Computed values

trigonal SrMn$_{2}$Sb$_{2}$ [P$\bar{3}$m1] was studied in r2SCAN+rVV10, where its net magnetization equals 0.00 μB per atom.
orthorhombic Pb$_{2}$ZrTiO$_{6}$ [Pmm2] (-2.4% biaxial strain parallel to (010)) was studied in PBE, where its E$_{strained}$ − E$_{unstrained}$ equals 8.468 meV/atom and its average in-plane stress (tensile positive) equals -4.024 GPa.
Within scattering in proportion to the density of states in r2SCAN with spin-orbit coupling, cubic LiTb$_{3}$SnTe$_{3}$ [Pm$\bar{3}$m] (temperature: 300) is found to have a S (undoped, T = 300 K, τ⁻¹ ∝ DOS) of -26 μV K⁻¹.
Within r2SCAN+rVV10, orthorhombic MnNiGe [Pnma] is found to have a maximum local magnetic moment of 3.47 Bohr magnetons, a J$_{s}$ of 0.98 T, a magnitude of the spin polarisation of the Fermi-level density of states of 14 % and a magnetic energy difference ΔE = E$_{other}$ − E$_{FM}$ (lowest-energy other order) of 17 meV per magnetic atom.
trigonal SrCdBiH [P3m1] was studied in r2SCAN, where its mass per unit volume equals 6.74 g cm⁻³, its energy above the convex hull of competing phases equals 10 meV/atom and its E$_{coh}$ equals 2.42 eV atom⁻¹.
Within HSE06, cubic KNa$_{2}$Sb [Fm$\bar{3}$m] is found to have a calculated E$_{g}$ of 1.50 eV. Experiment gives KNa2Sb (Fm-3m) a band gap of 1.0 eV (cubic, p-type photocathode).
Within PBEsol, monoclinic CoAl$_{5}$ [P2/m] is found to have a minimum optical phonon frequency ω$_{min}$ at the Γ point (imaginary modes negative) of 106.2 1/cm, an electron-phonon coupling strength λ of 0.300 and an electronic mean free path ℓ at room temperature of 13.70 nm.
sphalerite ZnTe (+1% biaxial strain parallel to (111)) was studied in PBEsol, where its length of lattice vector a equals 6.094 Å, its mass per unit volume equals 5.665 g cm⁻³, its average nearest-neighbour interatomic distance equals 2.630 Å, its minimum first-shell distance around Zn equals 2.630 Å, its longest Zn bond length in the first coordination shell equals 2.642 Å and its strain along the (111) plane normal equals -0.560 %. Measurements on unstrained ZnTe (cubic, F-43m) find a = 6.103 Å and a density of 5.72 g/cm³ (298 K).
cubic CaSn$_{3}$ [Pm$\bar{3}$m] was studied in r2SCAN, where its mass per unit volume equals 6.18 g cm⁻³, its E$_{coh}$ equals 3.32 eV atom⁻¹ and its D(E$_{F}$) equals 0.24 per eV per atom. As measured, it has a density of 6.01 g/cm³ (273 K).
trigonal CaAgI [P$\bar{3}$m1] was studied in r2SCAN+rVV10, where its lowest plasma energy E$_{p}$ over electric-field directions equals 0.20 eV, its fraction of incident solar radiation absorbed by a flat surface equals 62 %, its plasmonic FOM (−Re ε/Im ε) at 1550 nm equals 0.77, its R(1550 nm) equals 54 % and its ΔR between polarizations at 1550 nm equals 52 points.
Within PBEsol, wurtzite GaAs [P63mc] is found to have a calculated smallest valence-to-conduction band gap at the same k-point of 0.427 eV. When GaAs (F-43m) is measured, the band gap is 1.42 eV (298 K, direct).
A free-standing 2D crystal of r-BN [R3m] (number of layers: 3) was studied in LDA, where its energy of cleavage equals 0.16 J/m^2.
tetragonal Rb$_{2}$KAlF$_{6}$ [I$\bar{4}$] was studied in HSE06, where its calculated E$_{g}$ (direct) equals 8.45 eV, its mass per unit volume equals 3.38 g cm⁻³ and its energy above the convex hull of competing phases equals 33 meV/atom. Experiment gives Rb2KAlF6 (elpasolite, Fm-3m) a density of 3.554 g/cm³ (single crystal, 293 K, X-ray density, single-crystal X-ray diffraction).
Within MACE-MPA-0 (machine-learned potential), cubic NiV$_{2}$ [Fm$\bar{3}$m] (remark: without LO-TO splitting) is found to have a highest Γ-point phonon frequency of 193 1/cm.
tetragonal BaAl$_{2}$Te$_{4}$ [P4/nbm] was studied in r2SCAN+rVV10, with polar phonons by Feynman's polaron, where its large-polaron mass m$_{pol}$ (electrons) equals 0.363 m₀.
H-phase Ti$_{2}$AlC (+1.5% biaxial strain parallel to (0001)) was studied in PBEsol, where its length of lattice vector a equals 3.083 Å, its cell length c equals 13.54 Å, its mass per unit volume equals 4.013 g cm⁻³, its average nearest-neighbour interatomic distance equals 2.299 Å, its minimum first-shell distance around Al equals 2.878 Å and its longest Al bond length in the first coordination shell equals 3.083 Å. As measured, unstrained Ti2AlC (211 MAX phase, P63/mmc) has a density of 4.1 g/cm³. As measured, unstrained Ti2AlC (P63/mmc) has a = 3.04, c = 13.6 Å (powder, XRD).
hexagonal LuOs$_{2}$Be$_{3}$ [P6/mmm] was studied in r2SCAN, where its modulus of elasticity in shear equals 61 GPa and its elastic modulus (E) equals 164 GPa.
Within r2SCAN+rVV10, monoclinic Y$_{5}$As$_{2}$O$_{10}$(N$_{3}$) [C2/m] is found to have a mass per unit volume of 4.99 g cm⁻³, an energy above the convex hull of competing phases of 43 meV/atom and an E$_{coh}$ of 6.26 eV atom⁻¹.
The V$_\text{Sb}^{0}$ defect (site 2 of 3) in trigonal GeBiSb$_{3}$Te$_{7}$ [P3m1] (calculated in a cell of 36 atoms) was studied in rev-vdW-DF2 (remark: doubtful), where its total spin moment per cell equals 0.004 Bohr magnetons and its largest atomic spin magnetic moment equals 0.000 Bohr magnetons.
Mn4NBr5 [P-3m1] was studied in r2SCAN+U+rVV10, where its mass per unit volume equals 4.51 g cm⁻³, its energy above the convex hull of competing phases equals 51 meV/atom and its D(E$_{F}$) equals 0.01 per eV per atom.
cubic K$_{3}$Sb was studied in PBEsol, where its minimum optical phonon frequency ω$_{min}$ at the Γ point (imaginary modes negative) equals 60.83 1/cm and its Δn (n$_{e}$ − n$_{o}$) equals 0.000.
Within PBEsol, cubic AuY [Pm$\bar{3}$m] (fixed MgY cell) (remark: without LO-TO splitting) is found to have a highest Γ-point phonon frequency of 40 1/cm.
monoclinic WMo$_{2}$Te$_{6}$ [Cm] was studied in r2SCAN+rVV10, where its E$_{f}$ equals -0.22 eV atom⁻¹.
Within PBEsol, tetragonal MoRuN [P4/nmm] is found to have an E$_{f}$ of -0.15 eV atom⁻¹.